orthorhombic KVO9S2 in P2_12_12_1 by r2SCAN => cell volume per atom 13.7 Å³/atom; vs experimental value: volume 13.48 Å³/atom (diffraction)
tetragonal Ga3AgAs2Se2 in P-4m2, electron carriers by HSE06 + SOC => maximum PF/τ at room temperature 1.1 ×10¹⁰ W/(m K² s), maximum PF/τ at 600 K 4.2 ×10¹⁰ W/(m K² s), maximum PF/τ at 900 K 12 ×10¹⁰ W/(m K² s)
P63/mmc Nb2AlC(0001) on P-3m1 CaCd2Sb2(0001) by r2SCAN+rVV10 (remark: this method failed a lab check: work of separation) => work per unit area to separate the interface into two free surfaces 2.50 J m⁻²
cubic BaFeO3 in Pm-3m, +2.4% uniaxial strain along [001] by MACE-MPA-0 (machine-learned potential) => E_strain 2.782 meV/atom, σ_uniaxial (tensile > 0) 2.765 GPa
In2Ga2STe3 in P3m1 by rVV10 => bulk modulus B0 27 GPa
monoclinic NiMgF5 in P2_1/c by r2SCAN+U => mean combined spin moment of each Ni atom and the polarization it induces 1 μ_B
Np2PuScP4 in P2/m by r2SCAN => net magnetization 0.61 μ_B/atom
hexagonal BaGeSi3O9 in P-6c2 by r2SCAN => shear modulus 70 GPa, modulus of elasticity 180 GPa
Ag2CdZn3Ga2S8 in P1, Li on Cd's site, in the growth that favours it most by r2SCAN with HSE06 band edges (remark: further charges may be stable) => defect formation energy E^f for a mid-gap Fermi level 0.02 eV
Tl2Mg(SeO4)2·6H2O in P21/c by r2SCAN => enthalpy of formation -1.13 eV per atom
monoclinic TcSr2Na3O6 in C2/m by r2SCAN => enthalpy of formation -2.15 eV per atom
cubic Pt2Bi2O7 in Fd-3m, Zr-on-Bi substitution (Zr(Bi)) by HSE06 (remark: further charges may be stable) => (+/0) charge transition level above the VBM 1.70 eV, (+/0) charge transition level below the CBM 0.39 eV
triclinic Re3TlSe4Cl2 in P-1, T/K = 300 by r2SCAN+rVV10 => median group velocity vg of the heat carriers in the most thermally resistive direction 0.69 km s⁻¹, median phonon scattering time for heat-carrying modes in the direction of poorest heat conduction 17 ps
WOTe7Cl5 in Pcca by r2SCAN+rVV10 => electric field gradient Vzz at W -7.23 ×10²¹ V/m², EFG asymmetry (W) 0.73, electric field gradient Vzz at O 0.62 ×10²¹ V/m², EFG asymmetry (O) 0.67, O quadrupolar coupling constant CQ (absolute value) 0.385 MHz, highest pure quadrupole resonance frequency of oxygen 0.107 MHz
cubic RuTaAs in F-43m, Sn-on-As substitution (Sn(As)), growth conditions giving the lowest defect formation energy by r2SCAN with HSE06 band edges => defect formation energy E^f for a mid-gap Fermi level 0.67 eV
monoclinic C12H8Br2O4S2 in C2/c by r2SCAN+rVV10 => per-atom electron population of the occupied S(3p) states 3.7, VBM-referenced center of mass of the occupied S 3p partial DOS -4.58 eV, per-atom electron population of the occupied Br(4p) states 4.9, VBM-referenced center of mass of the occupied Br 4p partial DOS -4.17 eV
tetragonal Al2Co4MoTa in P4/mmm by PBEsol => net magnetization 0.55 μ_B/atom
orthorhombic In4AuCa in Cmcm by r2SCAN => Fermi-level DOS including spin-orbit effects 0.25 per eV per atom
SnCdP2 chalcopyrite, light: sun, lifetime: 1, gap: G0W0, bands: semilocal by a photovoltaic cell's simulation (drift-diffusion, with G0W0's gap and AMSET on r2SCAN's bands) => solar cell efficiency 15.7 %, open-circuit voltage under solar illumination 0.58 V, short-circuit photocurrent normalised to incident solar power 368 mA/W, fill factor (FF) under sunlight 74 %
cubic PbHf3 in Pm-3m by AM05 => near-Fermi-level density of states (DOS, window half-width ≈ 0.2 eV) 0.986 states/eV per atom, mean carrier speed at the Fermi energy 2.993 10⁵ m/s
tetragonal TiMgO3 in P4mm by r2SCAN+D3(BJ) => enthalpy of formation -3.04 eV per atom; vs experimental value: TiMgO3 (R-3): formation enthalpy -1570 kJ/mol (298 K, Kubaschewski's thermochemical tables)
CuAl2 (110)/GaGeTe (0001) by r2SCAN+rVV10 (remark: this method failed a lab check: work of separation) => work per unit area to separate the interface into two free surfaces 0.39 J m⁻²
Mg5Au6Ga in Immm by r2SCAN => shear modulus 29.0 GPa, modulus of elasticity 78.9 GPa, Poisson's ratio 0.36, mass per unit volume 11 g/cc, B 95.6 GPa, elastic anisotropy index Aᵁ 3.0
orthorhombic VTaB2 in Amm2 by r2SCAN => L* 75, CIELAB a* (+ red, − green) 5, colour coordinate b* 5, metric chroma C*ab 7
triclinic SrZn(OH)4·H2O in P-1 by r2SCAN (remark: without LO-TO splitting) => highest Γ-point phonon frequency 3798 1/cm
fcc Li by r2SCAN => transition temperature Tc calculated with μ* set to 0.10 0.47 K, transition temperature Tc calculated with μ* set to 0.16 0.00 K
rhombohedral Sn4Ti6Zr in R-3m, (0001) biaxial strain, ε = -2% by LDA => near-Fermi-level density of states (DOS, window half-width ≈ 0.4 eV) 1.035 states/eV per atom
cubic MgKBO3 in P2_13 by r2SCAN => optical dielectric constant calculated with r2SCAN 2.37
Ca3Cu2Au4 in C2/m by r2SCAN => Fermi-level DOS including spin-orbit effects 0.34 per eV per atom
TaSb2 (10-1)/YOF (0001) by r2SCAN+rVV10 (remark: this method failed a lab check: work of separation) => work per unit area to separate the interface into two free surfaces 0.25 J m⁻²
cubic GaZnRhIr in F-43m, (110) biaxial strain, ε = -1.5% by PBEsol (remark: without LO-TO splitting) => highest Γ-point phonon frequency 244 1/cm
tetragonal Ni2LiP2 in I4/mmm by r2SCAN => ω_max 486 1/cm, mean phonon frequency 249 1/cm, first-moment Debye temperature 477 K, max. phononic bandgap width 101 1/cm, phonon zero-point energy EZP 46.2 meV/atom, specific heat cv at 298 K 0.587 J/g·K